Computed values

B3PW91 gives Cu₂CdGeSe₄ (copper cadmium germanium selenide) (P1) a calculated band gap Eg of 1.05 eV. In the lab, Cu2CdGeSe4 (I-42m) shows a band gap of 1.29 eV (300 K).
r2SCAN predicts that Be2Mo2BN5 (R3m) has a G-modulus of 215 GPa and a Young's modulus E of 523 GPa.
r²SCAN+rVV10 shifted to the HSE06 gap gives Mg₃HgBr₈ (R-3m) a direct-transition absorption onset at α = 1 × 10⁴ cm⁻¹ of 3.45 eV, a calculated absorption onset relative to the band gap of 0.60 eV, a direct-transition absorption onset at α = 10 × 10⁴ cm⁻¹ of 4.53 eV, an α_direct at λ = 589 nm of 0.00 per μm and an ideal solar conversion efficiency of a 0.5 micron thick PV cell without phonon-assisted absorption of 1.7 %.
r²SCAN+DMFT at 600 K with a fixed double counting gives Zr₂Co₂Cd (P4/mbm) (double counting: fixed, bands: r2scan, kelvin: 600) a magnetic-ion contribution to the states at the poorer edge of the DMFT gap (0 if there is no gap or a wide band sets it) of 0.00 %.
r2SCAN predicts that La₂Au₄InAl₃ (P-4m2) has an elastic tensor component C11 of 151 GPa, an elastic tensor component C12 of 55.9 GPa, an elastic tensor component C13 of 85.6 GPa, an elastic tensor component C33 of 136 GPa, an elastic tensor component C44 of 42.0 GPa and an elastic tensor component C66 of 29.8 GPa.
r²SCAN + SOC gives holes in ZnAlSbTe (R3m) a thermopower at 300 K for a doping level of 1e+18 cm⁻³ of 397 uV/K, a thermopower at 300 K for a doping level of 1e+19 cm⁻³ of 220 uV/K, a thermopower at 300 K for a doping level of 1e+20 cm⁻³ of 92 uV/K and a thermopower at 300 K for a doping level of 1e+21 cm⁻³ of 29 uV/K.
r²SCAN+rVV10 predicts that NaInGe2Cl6 (C2/c) has an E_hull of 129 meV/atom, a cohesive energy (E_coh) of 3.15 eV atom⁻¹ and a ρ of 2.93 g/cm³.
r2SCAN gives Hf₂Rh₂In (P4/mbm) a Hf 5d orbital occupancy per atom of 2.9, a centroid of the occupied Hf 5d PDOS (EF = 0) of -2.68 eV, a Rh 4d orbital occupancy per atom of 8.3, a centroid of the occupied Rh 4d PDOS (EF = 0) of -2.89 eV, an In 5s orbital occupancy per atom of 1.1 and a centroid of the occupied In 5s PDOS (EF = 0) of -6.15 eV.
r2SCAN predicts that Rb₃NaIr₂O₉ (P6₃/mmc) has a NN Ir–O separation of 1.81 angstrom, a NN Na–O separation of 2.35 angstrom and a NN Rb–O separation of 3.02 angstrom.
r2SCAN predicts that HfTi₂Pt₄Sb₄(101) surface (I-42m) (a half-occupied layer of Sb termination above Pt) has a surface formation energy of 1.41 J/m2.
HSE06+D3(BJ) gives SnTeS₄ (P2/m) a calculated Eg^dir of 1.693 eV.
r2SCAN gives ScHf₃Al₈ (R3m) (remark: metallic, and in good metals electrons carry most of the heat) a ratio of bulk to shear moduli (K/G) of 1.18, a speed of sound (longitudinal) of 6.32 km s⁻¹, a transverse elastic wave velocity vt of 3.98 km s⁻¹, a vm of 4.38 km s⁻¹, a Debye temperature of 505 K and a κph,min of 1.2 W/(m K).
r²SCAN with HSE06 band edges predicts that Al on Ge's site in CuAlGeS4 (I-4) (remark: further charges may be stable) has a ZPL energy for electron capture by the 0 charge state of 2.33 eV, a Franck–Condon relaxation energy on electron trapping by the 0 charge state of 0.21 eV, an average phonon energy for electron capture in charge state 0 of 38 meV, a S (Huang–Rhys, lower bound) for e⁻ capture at q = 0 of 5.5, a classical nonradiative multiphonon (NMP) barrier for electron capture in charge state 0 of 5.42 eV and a peak emission energy Eem for electron capture at charge 0 (if radiative) of 2.12 eV.
r2SCAN gives La₃Mg₇Ag₂ (R-3m) a g(EF) of 0.80 per eV per atom.
r²SCAN+U+rVV10 predicts that K₃Cu₂PuCl₉ (C2/m) has a Cu 3d partial density of states at the Fermi level per eV per Cu atom of 0.37, a Pu 6d partial density of states at the Fermi level per eV per Pu atom of 0.014, a Pu 5f partial density of states at the Fermi level per eV per Pu atom of 2.90 and a Cl 3p partial density of states at the Fermi level per eV per Cl atom of 0.069.
r2SCAN gives SrRhGe₃ (I4mm) a ΔSC of 0.087 meV, a London magnetic penetration depth of 56 nm, a coherence length in the superconducting state of 1100 nm, a renormalized Sommerfeld coefficient γ0(1 + λep) of 5.8 mJ/(K² mol of formula units), a total DOS at the Fermi level (both spins) of 0.34 per eV per atom and a free-carrier plasma frequency of 4.2 eV.